Calculated properties

## In(TeO3)F [P21/c], absolute temperature 300 K
r2SCAN+rVV10 results
a-axis phonon thermal conductivity κ_ph: 1.6 W/(m K)
LTC along the b-axis: 4.2 W/(m K)
κ_lat (c axis): 3.9 W/(m K)

## Zr3TiO8 [I-42m], (001) surface, ending in 2 O over ZrTi, from the bulk band edges
DFT-r2SCAN results
surface ionisation energy: 7.94 eV

## Na2Cu(SO4)2·2H2O [P21/c]
DFT-HSE06 results
largest magnitude of the magnetisation integrated over one Cu-centred atomic sphere: 0.80 μ_B

## B2 PdAl [Pm-3m], (100) surface, ending in half a plane of Pd over Al
DFT-r2SCAN results
vacuum work function: 4.50 eV

## PbSc4Se3 [I4/mmm]
the Boltzmann equation for a metal (on r2SCAN's electron-phonon coupling, with PBEsol's spin-orbit correction) results
electron MFP at 300 K (r²SCAN, incl. SOC correction if any): 4.0 nm
resistivity due to phonon scattering at 300 K, calculated with the r2SCAN functional and any correction for spin-orbit interaction: 49.15 uOhm cm
r2SCAN resistivity of a square wire of width 8 nm at 300 K, including any spin-orbit correction: 60.2 uOhm cm
Drude relaxation time at 300 K (r2SCAN, with any spin-orbit correction): 7.3 fs
ratio of the largest to the smallest principal resistivity: 1.13
phonon-limited electrical resistivity at 300 K in the lowest-resistivity direction: 45.45 uOhm cm

## Sr4SbTe2Cl [I4/mmm]
PET-MAD-S 1.6 (machine-learned potential) results
volume: 36.3 Å³/atom

## Na4Er3BiS8 [R-3m]
r2SCAN shifted to the HSE06 gap results
n_∞: 2.35
electronic dielectric constant: 5.54
n(589 nm): 2.49
birefringence Δn at long wavelengths: 0.149
589 nm birefringence: 0.189
Abbe number: 14

## SrCoPuO6 [P-31c]
r2SCAN+U results
convex hull distance ΔE_hull: 75 meV per atom
calculated density: 6.47 g/cm3
ΔE_f with SOC: -2.417 eV per atom

## TaSn [P213]
DFT-r2SCAN results
bulk elastic modulus: 155 GPa

## FeAs2 [Pnnm]
PET-OMAD-S (machine-learned potential) results
remark: without LO-TO splitting
maximum zone-center phonon frequency (no LO-TO splitting): 325 cm^-1

## Mo15N16 [Cm]
DFT-r2SCAN results
E_f: -0.50 eV per atom

## SrV3NSe4 [C2/m]
r2SCAN+rVV10 results
E_f: -1.31 eV per atom

## Cu2InBS4 [I-4], positive charge carriers (holes)
r2SCAN + SOC results
(S²σ/τ)_max at T = 300 K: 39 ×10¹⁰ W/(m K² s)
(S²σ/τ)_max at T = 600 K: 58 ×10¹⁰ W/(m K² s)
(S²σ/τ)_max at T = 900 K: 62 ×10¹⁰ W/(m K² s)

## HfPtS2Se2 [C2/m]
rVV10 results
lowest Γ-point phonon frequency excluding acoustic modes (imaginary reported as negative): -77.83 cm^-1

## YTiPt6 [P4/mmm], [110], [001] shear strain component = +3.38%
PBEsol+DMFT results
long-time d-shell moment in the paramagnet (maximum over sites): 0.000 μ_B
max. d-shell μ_inst: 1.557 μ_B
QP mass enhancement: 1.006

## TiAl(101) deposited on Zr-ended SrZrO3(101) (orthorhombic perovskite type)
r2SCAN+rVV10 with HSE06 band edges results
n-type Schottky barrier height: 1.48 eV

## RuAl2 [I4/mmm]
DFT-PBEsol results
shear modulus (VRH average): 127.1 GPa
E_Hill: 308.2 GPa
stiffness matrix element C11: 306.3 GPa
stiffness matrix element C12: 120.7 GPa
stiffness matrix element C13: 118.1 GPa
stiffness matrix element C33: 285.0 GPa

## Bi3InTa4O16 [P1], positive charge carriers (holes)
HSE06 + SOC results
Seebeck coefficient at 300 K and a carrier concentration of 1e+18 cm⁻³: 653 μV/K
Seebeck coefficient at 300 K and a carrier concentration of 1e+19 cm⁻³: 454 μV/K
Seebeck coefficient at 300 K and a carrier concentration of 1e+20 cm⁻³: 258 μV/K
Seebeck coefficient at 300 K and a carrier concentration of 1e+21 cm⁻³: 78 μV/K

## Cd5TeS4 [R3m], positive charge carriers (holes)
HSE06 + SOC results
(S²σ/τ)_max at T = 300 K: 3.0 ×10¹⁰ W/(m K² s)
(S²σ/τ)_max at T = 600 K: 5.1 ×10¹⁰ W/(m K² s)
(S²σ/τ)_max at T = 900 K: 6.7 ×10¹⁰ W/(m K² s)

## scheelite-type SrZnF4(112)/rhombohedral RbLuO2(10-14) interface
r2SCAN+rVV10 with HSE06 band edges results
VBM of SrZnF4 relative to RbLuO2: -5.04 eV
CBM of SrZnF4 relative to RbLuO2: -2.55 eV

## Ca3CoAl4O10 [Pca21]
r2SCAN+U results
theoretical lowest direct bandgap: 3.13 eV

## MgMn5Br12 [C2/m]
r2SCAN+U+rVV10 results
Mg-site V_zz: 0.092 ×10²¹ V/m²
electric field gradient asymmetry η at the magnesium nucleus: 0.01
magnitude of e²qQ/h at the Mg site: 0.443 MHz
Mg NQR frequency ν_NQR (highest line): 0.133 MHz

## GaPoBr [P21/c], interstitial Br, in the growth that favours it most
r2SCAN+rVV10 with HSE06 band edges results
formation energy ΔE_f with the Fermi level at the center of the bandgap: 1.56 eV

## TaAg2 [Cmcm]
r2SCAN+SOC results
DOS near E_F (about ±0.2 eV): 0.555 states/eV per atom

## Lu2PuO6 [Immm]
r2SCAN shifted to the HSE06 gap results
theoretical absorption onset relative to the band gap: 0.21 eV
photon energy at which the direct absorption coefficient reaches 10 μm⁻¹: 2.54 eV
direct absorption coefficient at 589 nm: 1.8 per μm
η_max of an ideal 0.5 μm thick solar cell (direct transitions only): 20.1 %

## C8H14N2O9 [P21]
r2SCAN+rVV10 results
⟨q_Bader⟩(C): 1.01 e
⟨q_Bader⟩(H): 0.40 e
⟨q_Bader⟩(O): -1.24 e
⟨q_Bader⟩(N): -1.24 e

## MoNi14Al [P4/mmm]
DFT-r2SCAN results
magnetization: 0.41 T

## K3BaCe2O6 [C2/m]
DFT-HSE06 results
theoretical lowest direct bandgap: 0.61 eV

## interface of In0.1875Ga0.8125N with GaN (substrate: GaN(10−10))
HSE06 + SOC results
CBM of GaN relative to In0.1875Ga0.8125N: 0.483 eV
theoretical bandgap of In0.1875Ga0.8125N: 2.484 eV
theoretical bandgap of GaN: 3.222 eV

## ScIr2 [P63/mmc]
DFT-r2SCAN results
E_f: -0.83 eV per atom
experiment: ScIr2 (Fd-3m): formation enthalpy -198.9 kJ/mol (powder, direct synthesis calorimetry)

## C10H10N2S6Zn [C2/c]
r2SCAN+rVV10 results
magnitude of e²qQ/h at the Zn site: 6.79 MHz
Zn NQR frequency ν_NQR (highest line): 2.03 MHz

## Gd2Mn3Sb4S12 [P-1]
DFT-r2SCAN results
NN Mn–S separation: 2.43 Å
NN Sb–S separation: 2.47 Å
NN Gd–S separation: 2.85 Å